Computed values

formula  symmetry  case  method  volume [Å^3/atom]  measured
orthorhombic SrCu2SiSe4  I222  -  r2SCAN meta-GGA  23.6  -
Ti2AlN  P63/mmc  -  DFT-LDA  12.5  -
monoclinic Na2PbNpO6 (sodium lead neptunium oxide)  P21/c  -  r2SCAN meta-GGA  13.3  -
monoclinic Si5GeN8  Cc  -  SevenNet-l3i5+D3(BJ) (machine-learned potential)  10.8  -
orthorhombic CrAgIn8 intermetallic  Cmcm  -  r2SCAN meta-GGA  24.1  -
monoclinic ZrMoO4 (zirconium molybdenum oxide)  P21/c  -  r2SCAN meta-GGA  11.9  -
CO2-III  Cmce  at 6 GPa  r2SCAN+rVV10  10.5  CO2 (Pa-3) at ambient pressure: volume 14.82 Å³/atom (150 K, diffraction)
CaTi4O9  P4/n  -  r2SCAN meta-GGA  12.2  -